r2SCAN run on orthorhombic CdAsP [I2₁2₁2₁] finished: lowest zone-center optical phonon frequency (negative if imaginary) = 58.64 cm^-1, mean coefficient of linear thermal expansion at T = 300 K = 8.421 ppm/K, overall Grueneisen parameter (T = 300 K) = 0.737, molar heat capacity at constant pressure and 300 K = 69.21 J/(mol K), third-law entropy at 298.15 K = 103.32 J/(mol K)
PET-OMAD-S (machine-learned potential) run on GaIn2Sb3 [P3m1] finished: lowest zone-center optical phonon frequency (negative if imaginary) = 33.73 cm^-1, mean coefficient of linear thermal expansion at T = 300 K = 9.684 ppm/K, overall Grueneisen parameter (T = 300 K) = 1.025, molar heat capacity at constant pressure and 300 K = 145.86 J/(mol K), third-law entropy at 298.15 K = 255.30 J/(mol K)
PBEsol run on CaMgSi [Pnma] finished: lowest zone-center optical phonon frequency (negative if imaginary) = 119.8 cm^-1, mean coefficient of linear thermal expansion at T = 300 K = 14.45 ppm/K, overall Grueneisen parameter (T = 300 K) = 1.352, molar heat capacity at constant pressure and 300 K = 69.99 J/(mol K), third-law entropy at 298.15 K = 83.46 J/(mol K)
PET-OMAD-S (machine-learned potential) run on half-Heusler VCoSn [F-43m] finished: lowest zone-center optical phonon frequency (negative if imaginary) = 232.0 cm^-1, mean coefficient of linear thermal expansion at T = 300 K = 8.908 ppm/K, overall Grueneisen parameter (T = 300 K) = 1.797, molar heat capacity at constant pressure and 300 K = 69.36 J/(mol K), third-law entropy at 298.15 K = 85.47 J/(mol K)
PBEsol run on tetragonal GeSi₄C₅ [I-4] finished: lowest zone-center optical phonon frequency (negative if imaginary) = 276.9 cm^-1, mean electronic dielectric constant ε∞ = 7.286, mean coefficient of linear thermal expansion at T = 300 K = 2.542 ppm/K, overall Grueneisen parameter (T = 300 K) = 0.736, molar heat capacity at constant pressure and 300 K = 142.4 J/(mol K), third-law entropy at 298.15 K = 96.15 J/(mol K)
PET-OMAD-S (machine-learned potential) run on cubic NiP₂ [Pa-3] finished: lowest zone-center optical phonon frequency (negative if imaginary) = 147.0 cm^-1, mean coefficient of linear thermal expansion at T = 300 K = 8.634 ppm/K, overall Grueneisen parameter (T = 300 K) = 1.579, molar heat capacity at constant pressure and 300 K = 63.51 J/(mol K), third-law entropy at 298.15 K = 59.94 J/(mol K) [measured: heat capacity = 66.96 J/(mol K) (cubic pyrite type, ceramic, 303.64 K, calorimetry with 4He cooling); NiP2 (C2/c): standard entropy = 73.3 J/(mol K) (298 K)]
r2SCAN run on L12 ScIr3 [Pm-3m] finished: lowest zone-center optical phonon frequency (negative if imaginary) = 122.5 cm^-1, mean coefficient of linear thermal expansion at T = 300 K = 8.049 ppm/K, overall Grueneisen parameter (T = 300 K) = 2.397, molar heat capacity at constant pressure and 300 K = 99.08 J/(mol K), third-law entropy at 298.15 K = 143.76 J/(mol K)
PET-OMAD-S (machine-learned potential) run on Sc4AsTe3 [Cmmm] finished: lowest zone-center optical phonon frequency (negative if imaginary) = 57.50 cm^-1, mean coefficient of linear thermal expansion at T = 300 K = 16.04 ppm/K, overall Grueneisen parameter (T = 300 K) = 2.055, molar heat capacity at constant pressure and 300 K = 194.88 J/(mol K), third-law entropy at 298.15 K = 279.92 J/(mol K)
r2SCAN run on tetragonal YInN₂ [I4₁/amd] finished: lowest zone-center optical phonon frequency (negative if imaginary) = 120.2 cm^-1, mean coefficient of linear thermal expansion at T = 300 K = 9.564 ppm/K, CTE perpendicular to c at 300 K = 11.12 ppm/K, αc at 300 K = 6.449 ppm/K, overall Grueneisen parameter (T = 300 K) = 1.937, molar heat capacity at constant pressure and 300 K = 84.64 J/(mol K)
PBEsol run on orthorhombic GaAlAsSb [Pmm2] finished: lowest zone-center optical phonon frequency (negative if imaginary) = 62.63 cm^-1, mean coefficient of linear thermal expansion at T = 300 K = 5.044 ppm/K, overall Grueneisen parameter (T = 300 K) = 0.615, molar heat capacity at constant pressure and 300 K = 92.36 J/(mol K), third-law entropy at 298.15 K = 134.16 J/(mol K)
r2SCAN run on monoclinic GeTi₃O₈ [P2/m] finished: lowest zone-center optical phonon frequency (negative if imaginary) = 107.0 cm^-1, mean coefficient of linear thermal expansion at T = 300 K = 7.423 ppm/K, overall Grueneisen parameter (T = 300 K) = 1.749, molar heat capacity at constant pressure and 300 K = 221.2 J/(mol K), third-law entropy at 298.15 K = 194.2 J/(mol K)
r2SCAN run on Nb3Rh [Pm-3n] finished: lowest zone-center optical phonon frequency (negative if imaginary) = 110.5 cm^-1, mean coefficient of linear thermal expansion at T = 300 K = 5.633 ppm/K, overall Grueneisen parameter (T = 300 K) = 1.540, molar heat capacity at constant pressure and 300 K = 97.28 J/(mol K), third-law entropy at 298.15 K = 132.32 J/(mol K)
r2SCAN run on FeB-type HfSi finished: lowest zone-center optical phonon frequency (negative if imaginary) = 110.0 cm^-1, mean coefficient of linear thermal expansion at T = 300 K = 7.248 ppm/K, overall Grueneisen parameter (T = 300 K) = 1.620, molar heat capacity at constant pressure and 300 K = 44.74 J/(mol K), third-law entropy at 298.15 K = 53.60 J/(mol K)
PBEsol run on cubic TaNi₂In [Fm-3m] finished: lowest zone-center optical phonon frequency (negative if imaginary) = 141.3 cm^-1, mean coefficient of linear thermal expansion at T = 300 K = 11.67 ppm/K, overall Grueneisen parameter (T = 300 K) = 2.412, molar heat capacity at constant pressure and 300 K = 99.72 J/(mol K), third-law entropy at 298.15 K = 151.32 J/(mol K)
PET-OMAD-S (machine-learned potential) run on PbSiS2Se2 [C2] finished: lowest zone-center optical phonon frequency (negative if imaginary) = 40.28 cm^-1, mean coefficient of linear thermal expansion at T = 300 K = 5.984 ppm/K, overall Grueneisen parameter (T = 300 K) = 0.129, molar heat capacity at constant pressure and 300 K = 135.78 J/(mol K), third-law entropy at 298.15 K = 226.50 J/(mol K)
PET-OMAD-S (machine-learned potential) run on monoclinic MoAs₂ [C2/m], started as C2 finished: lowest zone-center optical phonon frequency (negative if imaginary) = 138.6 cm^-1, mean coefficient of linear thermal expansion at T = 300 K = 9.418 ppm/K, overall Grueneisen parameter (T = 300 K) = 1.727, molar heat capacity at constant pressure and 300 K = 70.53 J/(mol K), third-law entropy at 298.15 K = 88.05 J/(mol K)
PET-OMAD-S (machine-learned potential) run on orthorhombic Hf₄CN₃ [Cmmm] finished: lowest zone-center optical phonon frequency (negative if imaginary) = 119.5 cm^-1, mean coefficient of linear thermal expansion at T = 300 K = 6.179 ppm/K, overall Grueneisen parameter (T = 300 K) = 1.727, molar heat capacity at constant pressure and 300 K = 156.00 J/(mol K), third-law entropy at 298.15 K = 169.60 J/(mol K)
PET-OMAD-S (machine-learned potential) run on cubic Ba₂ZrGeO₆ [Fm-3m] finished: lowest zone-center optical phonon frequency (negative if imaginary) = 122.3 cm^-1, mean coefficient of linear thermal expansion at T = 300 K = 9.339 ppm/K, overall Grueneisen parameter (T = 300 K) = 1.753, molar heat capacity at constant pressure and 300 K = 207.6 J/(mol K), third-law entropy at 298.15 K = 219.4 J/(mol K)
r2SCAN run on tetragonal TaPd [P4/mmm] finished: lowest zone-center optical phonon frequency (negative if imaginary) = 126.2 cm^-1, mean coefficient of linear thermal expansion at T = 300 K = 8.363 ppm/K, CTE perpendicular to c at 300 K = 8.769 ppm/K, αc at 300 K = 7.553 ppm/K, overall Grueneisen parameter (T = 300 K) = 2.219, molar heat capacity at constant pressure and 300 K = 49.76 J/(mol K)
PBEsol run on orthorhombic Sc₂Se₂Te [Immm] finished: lowest zone-center optical phonon frequency (negative if imaginary) = 47.83 cm^-1, mean coefficient of linear thermal expansion at T = 300 K = 12.60 ppm/K, overall Grueneisen parameter (T = 300 K) = 1.054, molar heat capacity at constant pressure and 300 K = 119.85 J/(mol K), third-law entropy at 298.15 K = 186.45 J/(mol K)
PET-OMAD-S (machine-learned potential) run on rhombohedral GeSiC₂ [R3m] finished: lowest zone-center optical phonon frequency (negative if imaginary) = 202.2 cm^-1, mean coefficient of linear thermal expansion at T = 300 K = 3.063 ppm/K, CTE perpendicular to c at 300 K = 2.872 ppm/K, αc at 300 K = 3.446 ppm/K, overall Grueneisen parameter (T = 300 K) = 0.791, molar heat capacity at constant pressure and 300 K = 60.84 J/(mol K)
PET-OMAD-S (machine-learned potential) run on trigonal ScAl₅N₆ [P31m] finished: lowest zone-center optical phonon frequency (negative if imaginary) = 217.7 cm^-1, mean coefficient of linear thermal expansion at T = 300 K = 3.157 ppm/K, overall Grueneisen parameter (T = 300 K) = 0.726, molar heat capacity at constant pressure and 300 K = 192.2 J/(mol K), third-law entropy at 298.15 K = 137.4 J/(mol K)
PET-OMAD-S (machine-learned potential) run on cubic HfPtSi [F-43m] finished: lowest zone-center optical phonon frequency (negative if imaginary) = 180.9 cm^-1, mean coefficient of linear thermal expansion at T = 300 K = 7.495 ppm/K, overall Grueneisen parameter (T = 300 K) = 1.750, molar heat capacity at constant pressure and 300 K = 70.08 J/(mol K), third-law entropy at 298.15 K = 95.73 J/(mol K)
PBEsol run on cubic LaPdBi [F-43m] finished: lowest zone-center optical phonon frequency (negative if imaginary) = 108.5 cm^-1, mean coefficient of linear thermal expansion at T = 300 K = 12.02 ppm/K, overall Grueneisen parameter (T = 300 K) = 1.914, molar heat capacity at constant pressure and 300 K = 74.82 J/(mol K), third-law entropy at 298.15 K = 134.70 J/(mol K)